Calculations on monoclinic lanthanum cobalt oxide in No. 11 with r²SCAN yield an E_f of -2.52 eV per atom. Experiment gives LaCoO3 (R-3c) a formation enthalpy of -1232 kJ/mol, or -2.554 eV/atom (powder, 298.15 K, acid solution calorimetry). With r²SCAN, we obtain for CoIr in Pmmn an E_f of 0.03 eV per atom. With r²SCAN, we obtain for orthorhombic Li4SnO4 (lithium tin oxide) in No. 63 an E_f of -2.01 eV per atom. Calculations on NaAcPo2 in R-3m with optPBE-vdW (remark: doubtful: it includes the strain energy of another functional's geometry) yield an E_f of -1.22 eV per atom.